DFT results

* AgCu$_5$F$_{12}$ in P-1, no. 2: HSE06 optical permittivity ε$_{opt}$ 2.68, refraction index 1.64, birefringence 0.166, sub-bandgap reflectance 0.058, electronic part of the polarisability (α$_{el}$) 18.6 Å³ per formula unit
* glassy (Hf$_{0.73}$Si$_{0.27}$)O$_2$: r2SCAN+rVV10 (remark: a learned potential made the glass; this method failed its lab check; its conductivities tend to be low) k$_{AF}$ (T = 300 K) 0.692 W/(m K), thermal diffusivity coefficient at 300 K 0.295 mm²/s
* Sc$_2$Sn in P6$_3$/mmc, no. 194: r2SCAN real part of the relative permittivity at 633 nm 7.4, Im(ε) at 633 nm 18
* Mg$_5$OTe$_4$ in I-4m2, no. 119: r2SCAN+D3(BJ) lowest ω$_{opt}$(Γ) (< 0 if imaginary) 29.45 cm^-1, ⟨ε$_∞$⟩ 5.209, static refractive index n(0) averaged over directions 2.282, optical birefringence (extraordinary minus ordinary) 0.115
* Tl$_2$TcF$_6$ in P-3m1, no. 164: HSE06 calculated electronic band gap 4.26 eV
* brownmillerite Ca$_2$Fe$_2$O$_5$: BLYP ΔE$_f$ -2.24 eV/atom; vs measured: formation enthalpy = -2140 kJ/mol (298 K, thermochemical tables)
* In$_2$TeO$_6$(11-22) in P312, no. 149: r2SCAN surface energy 1.19 J m-2
* C$_{32}$H$_{28}$N$_4$NiO$_8$ in P-1, no. 2: r2SCAN+rVV10 average QTAIM charge of N -1.32 e, average QTAIM charge of H 0.19 e, average QTAIM charge of Ni 1.33 e, average QTAIM charge of C 0.27 e, average QTAIM charge of O -1.26 e
* a-Al$_{0.6}$Hf$_{0.4}$O$_{1.7}$ on top of 4H-SiC: r2SCAN (remark: a learned potential made the glass) ρ (insulator) 5.74 g/cm³, gate dielectric optical permittivity ε$_{opt}$ 3.25
* Pt(111) contact to antimonene monolayer: r2SCAN+rVV10 unrelaxed work of adhesion 2.00 J m-2, interfacial separation d$_{int}$ 2.29 Å, work function Φ of the contact 5.82 eV, vacuum level with the sheet relative to that without it -1.28 eV
* LiAg$_2$YBr$_6$ in R-3, no. 148: HSE06 calculated smallest direct band-gap energy E$_g$,dir 4.30 eV, calculated energy gap including spin-orbit interaction 4.19 eV
* YHOS(0 1 0) in P2$_1$/m, no. 11, 3.9 Å thick layer: r2SCAN surface energy 0.63 J m-2
* Rb$_3$Li$_2$GaMo$_4$O$_{16}$ in I-42d, no. 122: r2SCAN average phonon frequency of the Rb atoms 69 cm^-1, average phonon frequency of the Li atoms 419 cm^-1, average phonon frequency of the Ga atoms 249 cm^-1, average phonon frequency of the Mo atoms 285 cm^-1, average phonon frequency of the O atoms 430 cm^-1
* Ca$_2$NbN$_3$ in C2/c, no. 15: PBEsol (remark: without LO-TO splitting) highest Γ-point phonon frequency 747 cm^-1
* Tl$_2$SiS$_3$ in P-1, no. 2, point defect P$_{Si}$: r2SCAN+rVV10 with HSE06 band edges ZPL energy for electron capture by the 0 charge state 1.64 eV, lattice relaxation energy for electron capture by the 0 charge state 1.21 eV, average phonon energy for electron capture in charge state 0 18 meV, S (Huang–Rhys, lower bound) for e⁻ capture at q = 0 66.6, configuration-coordinate crossing-point barrier for electron capture by the 0 charge state 0.04 eV
* BiSbTe$_2$S in R3m, no. 160: r2SCAN+rVV10 and r2SCAN highest e$_{31}$,f under substrate clamping 0.36 C/m², maximum thin-film energy harvesting figure of merit 0.14 GPa
* CoMoO₃(SeO₃)·H₂O in P-1, triclinic: r2SCAN+U ΔE$_f$ -1.39 eV/atom
* Zr$_5$Cd$_3$ in P4/mmm, no. 123: r2SCAN number of electrons outside the atoms per formula unit 0.27
* Cd$_2$HgZnTe$_4$ in Pmm2, no. 25: PBEsol lowest ω$_{opt}$(Γ) (< 0 if imaginary) 23.63 cm^-1
* Ba2Ga5Sn3 in C2/c: r2SCAN elastic stiffness constant C$_{11}$ 68.6 GPa, elastic stiffness constant C$_{12}$ 28.6 GPa, elastic stiffness constant C$_{13}$ 50.8 GPa, elastic stiffness constant C$_{22}$ 85.6 GPa, elastic stiffness constant C$_{23}$ 22.8 GPa, elastic stiffness constant C$_{33}$ 71.3 GPa
* cubic NiMnSb(110) contact on orthorhombic Ag$_2$SO$_4$(011): r2SCAN+rVV10 with HSE06 band edges (remark: this method failed a lab check: a barrier's change between two metals on one substrate) Schottky barrier Φ$_n$ 1.01 eV, Schottky barrier Φ$_p$ 2.16 eV
* β-Mg$_2$V$_2$O$_7$(001) on top of cubic PbSe(110): r2SCAN+rVV10 with HSE06 band edges valence-band edge of the film above that of the substrate -3.62 eV
* SnV2O7 in Pa-3, Sn and V on each other's sites, charge: 0: r2SCAN energy cost of swapping two nearby atoms 2.51 eV
* NaBi2ScO6 in R3: r2SCAN ΔE$_f$ -1.89 eV/atom